r2SCAN, harmonic predicts that Zn₄PtNi₃ (P4/mmm, tetragonal) has a r2SCAN first phonon gap ω_top/ω_bottom (no gap = 1) of 1, a ZPVE (r²SCAN) of 31.5 meV/atom and a harmonic vibrational entropy at 298 K from r2SCAN of 260.0 J/(mol K).

r2SCAN, harmonic, at constant volume gives HfCaSb₂ (R-3m, rhombohedral) a constant-volume heat capacity at 298 K (r2SCAN, harmonic approximation) of 96.4 J/(mol K).

DFT (r2SCAN) predicts that Cr₂Sc₂Ba₃As₂O₅ (I4/mmm, tetragonal) has a convex hull distance ΔE_hull of 0.0 meV/atom, a cohesion energy of 5.43 eV/atom, a density of states at the Fermi level of 0.32 per eV per atom, a bare electronic specific heat coefficient γ of 10.6 mJ/(mol K²) and a ρ_calc of 5.52 g/cm^3.

DFT (r2SCAN) predicts that Au₂Li (Cmcm, orthorhombic) has a convex hull distance ΔE_hull of 1 meV/atom, a cohesion energy of 3.23 eV/atom, a density of states at the Fermi level of 0.21 per eV per atom, a bare electronic specific heat coefficient γ of 1.47 mJ/(mol K²), a ρ_calc of 13.77 g/cm^3 and a formation energy with SOC of -0.428 eV/atom.

PBEsol+DMFT gives NiCuAg3 (Cm) (at 4 GPa) an electronic specific heat coefficient of 8.205 mJ/(mol K²).

a learned potential, harmonic, at constant volume, without any electrons' part, on a structure that the potential relaxed and DFT didn't gives iron(III) oxide (Fe2O3) (C2/m, monoclinic) a constant-volume heat capacity CV at 298 K (MLIP, harmonic approximation) of 94.5 J/(mol K). Experimentally, Fe2O3 (R-3c) has a heat capacity of 105 J/(mol K) (298 K).

DFT (r2SCAN) predicts that Fe₃VZr₂ (P6₃/mmc, hexagonal) has a convex hull distance ΔE_hull of 15 meV/atom, a cohesion energy of 5.15 eV/atom, a density of states at the Fermi level of 0.70 per eV per atom, a bare electronic specific heat coefficient γ of 9.96 mJ/(mol K²) and a ρ_calc of 7.22 g/cm^3.

DFT (r2SCAN) gives Rh₄Mg₈B (Fd-3m, cubic) a CV at 50 K of 74 J/(mol K), a CV at 100 K of 176 J/(mol K), a CV at 200 K of 263 J/(mol K), a CV at 298 K of 292 J/(mol K), a CV at 600 K of 316 J/(mol K) and a CV at 1000 K of 321 J/(mol K).

DFT (r2SCAN) gives Pd₂LaSi₂ (I4/mmm, tetragonal) a superconducting energy gap of 0.048 meV, a London penetration depth λL of 45 nm, a SC coherence length (ξ) of 2000 nm, an electronic specific heat coefficient γ including electron-phonon enhancement of 7.3 mJ/(K² mol of formula units), a density of states at the Fermi level for both spins of 0.44 per eV per atom and a plasma frequency of 5.2 eV. In the lab, it shows a Sommerfeld coefficient of 6 mJ/(mol K²) (at a low temperature, from the heat capacity).

DFT (r2SCAN) gives Ir₃RuY₂P₄ (P-4m2, tetragonal) a convex hull distance ΔE_hull of 21 meV/atom, a cohesion energy of 6.07 eV/atom, a density of states at the Fermi level of 0.35 per eV per atom, a bare electronic specific heat coefficient γ of 8.3 mJ/(mol K²), a ρ_calc of 10.16 g/cm^3 and a formation energy with SOC of -1.119 eV/atom.

DFT (r2SCAN) predicts that GaCo₄Y₂Ge₃ (P-4m2, tetragonal) has a convex hull distance ΔE_hull of 69 meV/atom, a cohesion energy of 4.63 eV/atom, a density of states at the Fermi level of 0.71 per eV per atom, a bare electronic specific heat coefficient γ of 16.8 mJ/(mol K²) and a ρ_calc of 7.37 g/cm^3.

PBEsol+DMFT predicts that CaFeRuSiP (Imm2) has an electronic specific heat coefficient of 11.855 mJ/(mol K²).

DFT (r2SCAN) gives Pt₅Pd₆Hf (Immm, orthorhombic) a convex hull distance ΔE_hull of 38 meV/atom, a cohesion energy of 5.31 eV/atom, a density of states at the Fermi level of 1.10 per eV per atom, a bare electronic specific heat coefficient γ of 31.0 mJ/(mol K²), a ρ_calc of 16.12 g/cm^3 and a formation energy with SOC of -0.362 eV/atom.

DFT (r2SCAN) predicts that PtRh₂Ru (I-4m2, tetragonal) has a convex hull distance ΔE_hull of 48 meV/atom, a cohesion energy of 5.71 eV/atom, a density of states at the Fermi level of 1.15 per eV per atom, a bare electronic specific heat coefficient γ of 10.80 mJ/(mol K²), a ρ_calc of 14.86 g/cm^3 and a formation energy with SOC of 0.003 eV/atom.

PBEsol+DMFT predicts that Sc3Ru2Ga (P4/mmm) has an electronic specific heat coefficient of 8.112 mJ/(mol K²).

PET-OMAD-S (machine-learned potential) predicts that In₂Cu₂Te₃S (C2, monoclinic) has a direction-averaged CLTE at 300 K of 7.102 ppm/K, a Grüneisen parameter at 300 K of 0.774, an isobaric heat capacity Cp at T = 300 K of 192.16 J/(mol K) and a S(298.15 K) of 334.40 J/(mol K).